Simulation summary

Mg3Zr2TiN6 (space group C2/m, #12), p-type carriers | r2SCAN + spin-orbit coupling (remark: The undoped crystal's own electrons and holes change the coefficient by 10 μV/K or more up to 10¹⁸ per cm³ at 900 K, and the second set's often at heavier doping and lower temperature too. Those values hang on the gap, and on giving electrons and holes the same relaxation time. r2SCAN usually makes a gap too narrow. HSE06 gives these bands a gap of 1.72 eV) | Seebeck coefficient at 600 K and a carrier concentration of 1e+18 cm⁻³ 684 μV/K | Seebeck coefficient at 600 K and a carrier concentration of 1e+19 cm⁻³ 487 μV/K | Seebeck coefficient at 600 K and a carrier concentration of 1e+20 cm⁻³ 297 μV/K | Seebeck coefficient at 600 K and a carrier concentration of 1e+21 cm⁻³ 134 μV/K
PbSn2As2 (space group R-3m, #166) | r2SCAN+rVV10 | volume-normalised absorption cross-section of a small spherical particle in water over 400–700 nm 6.9 μm²/μm³ | volume-normalised absorption cross-section of a small spherical particle in water over 700–1350 nm 2.0 μm²/μm³
InGa12Al6 (space group R-3m) | DFT (r2SCAN) | electronic DOS at the Fermi energy 0.34 per eV per atom
Al4TiO8 (space group C2/m), V on Ti's site, in the growth that favours it most | r2SCAN with HSE06 band edges | formation energy at the VBM for charge state +1 -2.05 eV | formation energy at the VBM for charge state -1 3.30 eV
delafossite PtCoO2 (0001)/cubic ZnS (111)B stack, fit 2 | r2SCAN+rVV10 (remark: this method failed a lab check: work of separation) | interface separation energy 3.16 J m⁻²
BiSb3Te6 (space group R-3m) | r2SCAN+D4 | volume 33.7 Å3/atom
BaCoCu2O4 (space group P4/mmm, #123), on the lattice of SrCoCu2O4 | DFT (r2SCAN) (remark: doubtful: the run may have ended in a false, metastable or unconverged electronic or spin state) | lowest Γ-point phonon frequency excluding acoustic modes (imaginary reported as negative) -271.3 cm^-1
tetragonal BaNb7O9 (001)/hexagonal Cr2AlC (10-10) stack | r2SCAN+rVV10 | interface separation energy 1.07 J m⁻² | smallest cross-interface atomic separation 1.81 Å | ΔΦ (BaNb7O9 relative to Cr2AlC) -1.36 eV
Ag2SnTe2S (space group Cmc21), F on S's site, in the growth that favours it most | r2SCAN+rVV10 with HSE06 band edges | formation energy at the VBM for charge state -1 1.07 eV
SrFeBi2O6 (space group R3, #146) | DFT (r2SCAN) | unit-cell edge length a 5.776 Å | cell length c 15.21 Å | density 7.450 g/cm^3 | average nearest-neighbour interatomic distance 2.140 Å | shortest Bi–neighbor distance in the first coordination shell 2.219 Å | longest Bi–neighbour distance in the first coordination sphere 2.421 Å
Rb2KNa3F6 (space group C2) | DFT (LDA) (remark: doubtful: it includes the strain energy of another functional's geometry) | formation energy -2.80 eV per atom
Sc3PtGa3 (space group C2/m, #12) | DFT (r2SCAN) | Sc 3d partial density of states at the Fermi level per eV per Sc atom 0.71 | Pt 5d partial density of states at the Fermi level per eV per Pt atom 0.20 | Ga 4s partial density of states at the Fermi level per eV per Ga atom 0.015 | Ga 4p partial density of states at the Fermi level per eV per Ga atom 0.27
L10 NbIr | DFT (PBEsol) | formation energy -0.53 eV per atom
ZrVCo4 (space group F-43m, #216) | DFT (r2SCAN) | average Zr Bader charge 1.49 e | average V Bader charge 0.79 e | average Co Bader charge -0.57 e
CrPd5Ag2 (space group I4/mmm, #139) | DFT (r2SCAN) | largest on-site spin moment (sphere-integrated) 3.34 μB
La3NiIr (space group C2/m, #12) | DFT (r2SCAN) | wavelength at the reflectance minimum 440 nm | reflectance at the dip minimum 45 %
Na2SrPbBr6 (space group R3) | r2SCAN+rVV10 | electron density-of-states effective mass 1.3 m_e | N_c at 300 K 3.7e+19 cm⁻³ | energy offset of the second conduction band from the first 0.40 eV | hole effective mass 3.7 m_e | m_dh* 8.2 m_e | N_v at 300 K 5.9e+20 cm⁻³
La3Pd7B2 (space group R-3m, #166) | DFT (r2SCAN) | ε_2 at 0.5 eV excluding the intraband (Drude) term 52 | ε_2 at 0.75 eV excluding the intraband (Drude) term 38 | ε_2 at 1 eV excluding the intraband (Drude) term 33 | ε_2 at 1.25 eV excluding the intraband (Drude) term 29 | ε_2 at 1.5 eV excluding the intraband (Drude) term 25 | ε_2 at 2 eV excluding the intraband (Drude) term 18
ScNiAl2 (space group Cmcm), neutral Al vacancy, Al-rich | DFT (r2SCAN) | defect formation energy (no ionic relaxation) 3.05 eV | ΔM_tot 0.0 μB
WSe2 (tungsten diselenide) (space group P-6m2, #187), at 1 GPa | r2SCAN+rVV10 | volume 20.9 Å3/atom; vs experimental value: WSe2 (P63/mmc) at ambient pressure: volume = 20.26 Å³/atom (diffraction)
Fr2PtF6 (space group P-3m1, #164) | r2SCAN shifted to the HSE06 gap | long-wavelength index of refraction 1.63 | optical dielectric constant 2.65 | n(589 nm) 1.64 | long-wavelength birefringence 0.018 | birefringence Δn at 589 nm 0.018 | ν_d 58
K2BaSn2S4 (space group C2/m, #12) | r2SCAN + spin-orbit coupling | valence-band spin splitting Δ_v 0.00 meV | valence-band spin-splitting strength α_v 0.00 eV Å | conduction-band spin splitting Δ_c 0.00 meV | k-linear conduction-band spin-splitting coefficient 0.00 eV Å
Sr4YbF10 (space group I4/mmm) | DFT (r2SCAN) | ρ × λ (worst axis) 535 ×10⁻¹⁶ Ω m²
Ca3Rh2Au (space group P4/mmm, #123) | DFT (r2SCAN) | volume-normalised absorption cross-section of a small spherical particle in water over 400–700 nm 31 μm²/μm³ | volume-normalised absorption cross-section of a small spherical particle in water over 700–1350 nm 5.4 μm²/μm³
Li3GaAl2O6 (space group C2/m) | DFT (r2SCAN) | mean Bader atomic volume of lithium 2.9 Å^3 | mean Bader atomic volume of gallium 6.7 Å^3 | mean Bader atomic volume of aluminum 3.1 Å^3 | mean Bader atomic volume of oxygen 12.9 Å^3
SrPtAl2 (space group Cmcm, #63) | DFT (r2SCAN) | formation energy -0.89 eV per atom
Ba4Sb2SiSe11 (space group Cmc2_1, #36) | r2SCAN+rVV10 | m_e* along b 0.57 m_e | electron effective mass along a 0.64 m_e | effective electron mass in the c direction 0.81 m_e
HfZr3Mn4Rh4Ge4 (space group P-43m) | hybrid DFT (HSE06) | formation energy -0.33 eV per atom
LaH2I (space group P-3m1, #164), freestanding sheet, 1 layer | r2SCAN+D3(BJ)+SOC | cleavage energy 0.24 J m⁻²
Mg2MnF6 (space group P-31m, #162) | r2SCAN+U | c_v at 298 K 0.852 J/(g K)
amorphous Ni50Ti28B22 | DFT (r2SCAN) (remark: a learned potential made the glass) | Kubo-Greenwood dc resistivity at T = 300 K 210 μΩ-cm
C12H12O6P2Pb (space group C2/c, #15) | r2SCAN+rVV10 | elastic stiffness C11 35.8 GPa | elastic stiffness C12 12.0 GPa | elastic stiffness C13 13.7 GPa | elastic stiffness C22 22.4 GPa | elastic stiffness C23 17.2 GPa | elastic stiffness C33 37.3 GPa